DFT results

Q: What does r2SCAN meta-GGA give for rhombohedral Ta₂Nb₅Co₆ [R3̄m]?
A: The Ta 5d contribution to N(E_F) in states per eV per Ta atom is 0.72, the Nb 4d contribution to N(E_F) in states per eV per Nb atom is 0.89 and the Co 3d contribution to N(E_F) in states per eV per Co atom is 0.76.

Q: What does r2SCAN meta-GGA give for monoclinic Na₂ZnSiO₄ [Pc]?
A: The heat of formation is -2.3 eV/atom.

Q: What does optB86b-vdW give for tetragonal Cd₁₂Ge₁₇B₈O₅₈ [P4̄]?
A: The volume is 11 Å³ per atom.
In the lab, it shows a volume of 11.02 Å³/atom (293 K, diffraction).

Q: What does r2SCAN+D3(BJ) give for monoclinic HfZrS₃Se [Pm] (-2% strain applied along the [001] axis)?
A: The wavenumber of the lowest-lying optical phonon at the Brillouin zone centre (negative if imaginary) is 67.26 cm^-1.

Task: estimate the r2SCAN meta-GGA result for orthorhombic AgAu₃Zn₂ (010) [Cmmm] (outermost layer Au, subsurface Zn).
Answer: mean in-plane tensile surface stress 3.3 N/m

Task: estimate the r2SCAN meta-GGA result for orthorhombic Sr₂Ni₂GeN [Immm].
Answer: first-neighbor distance r(Ni–N) 1.80 Å, first-neighbor distance r(Ni–Ge) 2.37 Å and first-neighbor distance r(Sr–N) 2.64 Å

Task: estimate the r2SCAN+rVV10 result for amorphous SiCN:H (20 at.% Si, 55 at.% C, 18 at.% N and 7 at.% H, mass density 2.419 g cm⁻³) (remark: a learned potential made the glass).
Answer: Young's modulus 200.791 GPa, average coordination number Z 3.288, mean bond length ⟨d⟩ 1.620 Å, formation energy relative to the pure elements 0.025 eV/atom and hydrostatic stress (compression positive) 1.138 GPa

Q: What does r2SCAN meta-GGA give for monoclinic Bi₂Pd₃O₈ [C2/m]?
A: The shear elastic modulus is 25.4 GPa, the Young's modulus is 71.7 GPa, the Poisson's ratio (μ) is 0.41, the mass density is 8.01 g/cm³, the K is 133 GPa and the universal anisotropic index is 9.8.

Q: What does HSE06 hybrid DFT give for hexagonal CeIrGeH [P6̄m2]?
A: The computed energy band gap is 0.0 eV.

Task: estimate the r2SCAN meta-GGA result for hexagonal Ca₂Mn₁₂As₇ [P6̄].
Answer: heat of formation -0.5 eV/atom

Q: What does HSE06+SOC give for cubic Li₂ZnSn [Fm3̄m]?
A: The Seebeck coefficient at zero doping and T = 300 K is 1 uV/K, the Seebeck coefficient at zero doping and T = 600 K is 3 uV/K and the Seebeck coefficient at zero doping and T = 900 K is 5 uV/K.

Q: What does r2SCAN+rVV10 give for WS₂ monolayer supported on Ir (110)?
A: The unrelaxed work of separation W_sep is 1.72 J/m², the interlayer spacing at the contact is 2.18 Å and the contact work function is 4.89 eV.

Q: What does PET-OMat-S (machine-learned potential) give for tetragonal Sr₄Sc₄In₃Ga [I4mm] (-2% strain applied along the [110] axis)?
A: The volume is 31 Å³ per atom.

Task: estimate the r2SCAN+rVV10 result for monoclinic NiMnFeS₃ [P2₁/m].
Answer: C44 32.6 GPa, C55 26.6 GPa, C66 20.8 GPa, C15 7.7 GPa, C25 7.5 GPa and C35 26.8 GPa

Task: estimate the r2SCAN meta-GGA result for Sc4GaAsTe2 [P2/m].
Answer: C44 55.9 GPa, C55 53.2 GPa, C66 44.0 GPa, C15 -14.5 GPa, C25 19.1 GPa and C35 0.6 GPa

Q: What does HSE06 hybrid DFT give for the (011) surface of ZnSnAsP [I212121] (ending in half a plane of As over Zn, from the bulk band edges)?
A: The surface ionization potential is 4.9 eV.